DFT results

- YRuGe3 [I4mm]: PET-MAD-S 1.6 (machine-learned potential) polycrystalline shear modulus in the Voigt-Reuss-Hill approximation 31.74 GPa, E_VRH 86.13 GPa, single-crystal elastic constant C11 123.6 GPa, single-crystal elastic constant C12 93.53 GPa, single-crystal elastic constant C13 71.73 GPa, single-crystal elastic constant C33 186.2 GPa
- Pb2CdS2Se [P-3m1]: PET-OMAD-S (machine-learned potential) polycrystalline shear modulus in the Voigt-Reuss-Hill approximation 22.86 GPa, E_VRH 60.77 GPa, single-crystal elastic constant C11 82.97 GPa, single-crystal elastic constant C12 45.97 GPa, single-crystal elastic constant C13 47.29 GPa, single-crystal elastic constant C33 87.03 GPa
- Mg2SSe [I-42d]: PET-OMat-S (machine-learned potential) polycrystalline shear modulus in the Voigt-Reuss-Hill approximation 16.76 GPa, E_VRH 45.17 GPa, single-crystal elastic constant C11 62.33 GPa, single-crystal elastic constant C12 42.70 GPa, single-crystal elastic constant C13 42.97 GPa, single-crystal elastic constant C33 62.26 GPa
- Ti2NbSi2 [P4/mbm]: PET-MAD-S 1.6 (machine-learned potential) polycrystalline shear modulus in the Voigt-Reuss-Hill approximation 101.9 GPa, E_VRH 247.6 GPa, single-crystal elastic constant C11 319.0 GPa, single-crystal elastic constant C12 82.61 GPa, single-crystal elastic constant C13 79.12 GPa, single-crystal elastic constant C33 208.2 GPa
- SrRuO3 [R-3m]: SevenNet-0 (machine-learned potential) polycrystalline shear modulus in the Voigt-Reuss-Hill approximation 16.03 GPa, E_VRH 45.85 GPa, single-crystal elastic constant C11 159.1 GPa, single-crystal elastic constant C12 83.49 GPa, single-crystal elastic constant C13 83.08 GPa, single-crystal elastic constant C33 171.0 GPa [observed: SrRuO3 (Pnma): shear modulus = 60.1 GPa (sound velocities), Young's modulus = 161 GPa (sound velocities)]
- YInO2S [P4mm]: DFT (PBEsol) polycrystalline shear modulus in the Voigt-Reuss-Hill approximation 38.03 GPa, E_VRH 100.8 GPa, single-crystal elastic constant C11 167.2 GPa, single-crystal elastic constant C12 77.00 GPa, single-crystal elastic constant C13 53.18 GPa
- CuAgGa2Se2Te2 [P1]: PET-OMat-S (machine-learned potential) polycrystalline shear modulus in the Voigt-Reuss-Hill approximation 20.13 GPa, E_VRH 53.03 GPa, isotropic Poisson ratio (VRH) 0.317, polycrystalline P-wave velocity 3.672 km s⁻¹, transverse acoustic velocity v_T in polycrystalline form 1.899 km s⁻¹, θ_D from the mean sound velocity 211.2 K
- Ti3MoCoAl5 [P4mm]: PET-OMat-S (machine-learned potential) polycrystalline shear modulus in the Voigt-Reuss-Hill approximation 62.80 GPa, E_VRH 161.6 GPa, single-crystal elastic constant C11 207.8 GPa, single-crystal elastic constant C12 71.48 GPa, single-crystal elastic constant C13 105.7 GPa, single-crystal elastic constant C33 158.0 GPa
- NbInF3 [Pm-3m]: MACE-MPA-0 (machine-learned potential) polycrystalline shear modulus in the Voigt-Reuss-Hill approximation 13.80 GPa, E_VRH 38.32 GPa, single-crystal elastic constant C11 130.6 GPa, single-crystal elastic constant C12 20.51 GPa, single-crystal elastic constant C44 2.52 GPa, highest Gamma-point phonon wavenumber of the calculated cell 450.4 cm-1
- Li3NbO4 [I-42m]: PET-OMat-S (machine-learned potential) polycrystalline shear modulus in the Voigt-Reuss-Hill approximation 33.72 GPa, E_VRH 85.04 GPa, single-crystal elastic constant C11 86.75 GPa, single-crystal elastic constant C12 44.85 GPa, single-crystal elastic constant C13 45.70 GPa, single-crystal elastic constant C33 87.57 GPa
- chalcopyrite BeCN2: r2SCAN meta-GGA polycrystalline shear modulus in the Voigt-Reuss-Hill approximation 306.6 GPa, E_VRH 702.5 GPa, single-crystal elastic constant C11 659.0 GPa, single-crystal elastic constant C12 104.6 GPa, single-crystal elastic constant C13 213.1 GPa
- InAl4AsPSb3 [P1], P1 site ordering, fraction of unlike pairs = 80%: PET-OMAD-S+D3(BJ) (machine-learned potential) polycrystalline shear modulus in the Voigt-Reuss-Hill approximation 27.46 GPa, E_VRH 71.59 GPa, highest Gamma-point phonon wavenumber of the calculated cell 412.1 cm-1, relative energy E_rel (reference: Cm ordering) -0.773 meV per atom, isotropic Poisson ratio (VRH) 0.303, empirical Vickers hardness estimate 4.147 GPa
- Co2NiCu2Al5 [Cm]: SevenNet-l3i5 (machine-learned potential) polycrystalline shear modulus in the Voigt-Reuss-Hill approximation 60.04 GPa, E_VRH 156.8 GPa, isotropic Poisson ratio (VRH) 0.306, polycrystalline P-wave velocity 6.296 km s⁻¹, transverse acoustic velocity v_T in polycrystalline form 3.329 km s⁻¹, θ_D from the mean sound velocity 466.0 K
- Mg3HgO4 [Pmmm]: PET-OMAD-S (machine-learned potential) polycrystalline shear modulus in the Voigt-Reuss-Hill approximation 63.76 GPa, E_VRH 167.0 GPa, isotropic Poisson ratio (VRH) 0.309, polycrystalline P-wave velocity 5.972 km s⁻¹, transverse acoustic velocity v_T in polycrystalline form 3.137 km s⁻¹, θ_D from the mean sound velocity 472.3 K
- Rh3NiCu2 [P4mm]: PET-OMat-S (machine-learned potential) polycrystalline shear modulus in the Voigt-Reuss-Hill approximation 87.21 GPa, E_VRH 227.3 GPa, single-crystal elastic constant C11 318.0 GPa, single-crystal elastic constant C12 119.0 GPa, single-crystal elastic constant C13 159.4 GPa, single-crystal elastic constant C33 229.1 GPa
- TiAg2 [P6/mmm]: EAM (force field) polycrystalline shear modulus in the Voigt-Reuss-Hill approximation 31.44 GPa, E_VRH 86.51 GPa, single-crystal elastic constant C11 174.0 GPa, single-crystal elastic constant C12 101.1 GPa, single-crystal elastic constant C13 66.47 GPa, single-crystal elastic constant C33 230.5 GPa